* La2Co2O5 in Ima2: DFT (r2SCAN) volume per atom 13.5 Å^3/atom
* cubic AlAs, +3% uniaxial strain along [110]: DFT-PBEsol volume per atom 23.2 Å^3/atom; vs experiment: unstrained AlAs (F-43m): volume 22.67 Å³/atom (diffraction)
* CuI in Cmcm: PET-OMAD-S (machine-learned potential) volume per atom 23.5 Å^3/atom; vs experiment: CuI (F-43m): volume 29.08 Å³/atom (diffraction)
* Sr2SiSe4 in P21: HSEsol volume per atom 27.4 Å^3/atom
* InYAl2N4 in I-4: DFT-PBEsol volume per atom 13.2 Å^3/atom
* ZrWC2 in P-6m2: PET-OMat-S (machine-learned potential) volume per atom 11.5 Å^3/atom
* zincblende Si0.5Ge0.5 in F-43m: GFN1-xTB (tight binding) volume per atom 23.1 Å^3/atom
* ordered Mg0.5Zn0.5Te in R-3m: DFT-PBEsol volume per atom 24.2 Å^3/atom
* SrGaGeH in P3m1: DFT-PBEsol volume per atom 18.6 Å^3/atom
* w-InN, +4.5% biaxial strain in the (0001) plane: PET-OMAD-S (machine-learned potential) volume per atom 16.3 Å^3/atom; vs experiment: unstrained InN (P63mc): volume 15.39 Å³/atom (diffraction)
* ZrIr2Zn in Fm-3m: PET-OMAD-S (machine-learned potential) volume per atom 15.4 Å^3/atom
* TiNb3 in Fm-3m: DFT-PBE volume per atom 17.9 Å^3/atom